Simulation summary

Compound & Symmetry & observed & Theory & Volume [Å³/atom] \\
\hline
In2CuAgSe4 & I-42m & - & DFT-PBEsol & 25.6 \\
ZrAu2NiO4 & P-1 & - & r²SCAN+U & 13.4 \\
Al4Rb4Si19 & R3c & - & LAK & 22.0 \\
Cr4Ti2Si5 & Ibam & - & DFT-r2SCAN & 12.7 \\
CoFeHf2Sb2 & P-4m2 & - & DFT-r2SCAN & 18.7 \\
Ba2PdPt4Ge3 & P-4m2 & - & DFT-r2SCAN & 20.9 \\
Ag2CsI3 & Cmcm & Ag2CsI3 (Pnma): volume = 39.52 Å³/atom (diffraction) & r²SCAN+rVV10 & 36.0 \\
Cm(OH)3 & P6_3/m & - & DFT-r2SCAN & 9.4 \\